Within hybrid DFT (HSE06), AcPdTeO6 in P-31c is found to have a calculated direct band gap of 2.12 eV.

Within DFT (r2SCAN), Ta3ZrW2 in P4/mmm (+2% uniaxial strain along [001]) is found to have a lattice parameter along the a axis of 3.237 Å, a cell length c of 10.39 Å, a crystal density of 15.28 g/cc, a mean nearest-neighbour distance of 2.813 Å, a shortest Ta–neighbor distance in the first coordination shell of 2.751 Å and a first-shell Ta bond distance (max.) of 3.237 Å.

Within SevenNet-l3i5 (machine-learned potential), Hf2PdCu2 in I4/mmm is found to have a lowest zone-centre optic mode frequency (negative when imaginary) of 66.26 cm^-1.

Ba4Rh3O10 in P21/c was studied in DFT (r2SCAN), where its elastic stiffness constant C46 equals 3.7 GPa.

Within DFT (r2SCAN), NiTi in P-3 is found to have a lattice parameter along the a axis of 7.212 Å, a cell length c of 5.329 Å, a crystal density of 6.634 g/cc, a mean nearest-neighbour distance of 2.464 Å, a shortest Ti–neighbor distance in the first coordination shell of 2.387 Å and a first-shell Ti bond distance (max.) of 3.209 Å. When NiTi (P-3) is measured, a = 7.341, c = 5.27 Å (diffraction). When NiTi (phase not stated) is measured, the density is 6.5 g/cm³ (296 K, Nitinol 55, 55 wt% Ni).

Within DFT (PBEsol), NaBiSe2 in R-3m is found to have a lowest zone-centre optic mode frequency (negative when imaginary) of 77.82 cm^-1.

MgZn3S4 in P-43m (300 K) was studied in DFT (r2SCAN), where its lattice thermal conductivity equals 19 W/m-K, its phonon thermal conductivity of the isotopically pure crystal equals 20 W/m-K, its lattice contribution to the thermal conductivity with 100 nm grains equals 6.5 W/m-K, its lattice contribution to the thermal diffusivity equals 10 mm²/s, its isochoric heat capacity per unit volume equals 1.82 MJ/(m³ K) and its heat-capacity-weighted relative anharmonic linewidth (% of phonon frequency) equals 1.3.

Au2CrO2 in P-3m1 ((0001) biaxial strain, ε = -0.5%) was studied in PBEsol+DMFT, where its maximum PM-phase persistent d-shell moment equals 2.823 μB and its maximum short-time (τ = 0) d-shell moment equals 3.002 μB.

KEu4F10 in I4/m was studied in DFT (r2SCAN), where its Eu magnetic moment equals 6.58 μB.

Bi2MgNiO6 in P21/c was studied in r2SCAN+U, where its electronic density of states N(E_F) with SO coupling equals 0.08 per eV per atom.

Ba6Pt2Se in R3 was studied in DFT (r2SCAN), where its elastic stiffness constant C11 equals 28.7 GPa, its elastic stiffness constant C12 equals 12.2 GPa, its elastic stiffness constant C13 equals 12.8 GPa, its elastic stiffness constant C33 equals 40.0 GPa, its elastic stiffness constant C44 equals 8.7 GPa and its elastic stiffness constant C14 equals -0.5 GPa.

Ti2C(100) (Fd-3m) on top of Nb(110) (Im-3m) was studied in r2SCAN+rVV10, where its separation work equals 3.62 J/m², its smallest cross-interface atomic separation equals 2.19 Å and its V_CPD equals -0.86 eV.

Within DFT (PBEsol), double perovskite Ba2MnWO6 in Fm-3m (remark: not the ground state) is found to have a lattice parameter along the a axis of 8.150 Å, a crystal density of 7.477 g/cc and a mean nearest-neighbour distance of 2.144 Å. When it is measured, a = 8.203 Å (X-ray powder diffraction).

Within DFT (r2SCAN), ZrCdTl2 in P4/mmm is found to have a volume of 23 Å^3/atom.

NaYCoWO6 in P21 was studied in r2SCAN+U, where its nearest-neighbour bond length d(W–O) equals 1.82 Å, its nearest-neighbour bond length d(Co–O) equals 2.08 Å, its nearest-neighbour bond length d(Y–O) equals 2.25 Å and its nearest-neighbour bond length d(Na–O) equals 2.30 Å.

Within r2SCAN+U, Ni3TeO6 in R3 is found to have an antiferromagnetic ordering temperature of 33 K, a T_MFA of 55 K, a Weiss constant θ of -31 K, a magnon bandwidth of 20 meV and a largest spin-wave velocity of 3.5 km s⁻¹. Experimentally, Ni3TeO6 (R3) has a Néel temperature of 52 K (roughly, by magnetometry, on a single crystal) and a Curie-Weiss temperature of -49 K (from the magnetic susceptibility).